{"formula": "Na2AlSi3HO9 (P-1, 32 atoms per cell, diffraction)", "source": "experimental", "unit cell volume [Å³]": 399.4}
{"formula": "HfIr3 (Pm-3m, 4 atoms per cell, diffraction)", "source": "experimental", "unit cell volume [Å³]": 60.51}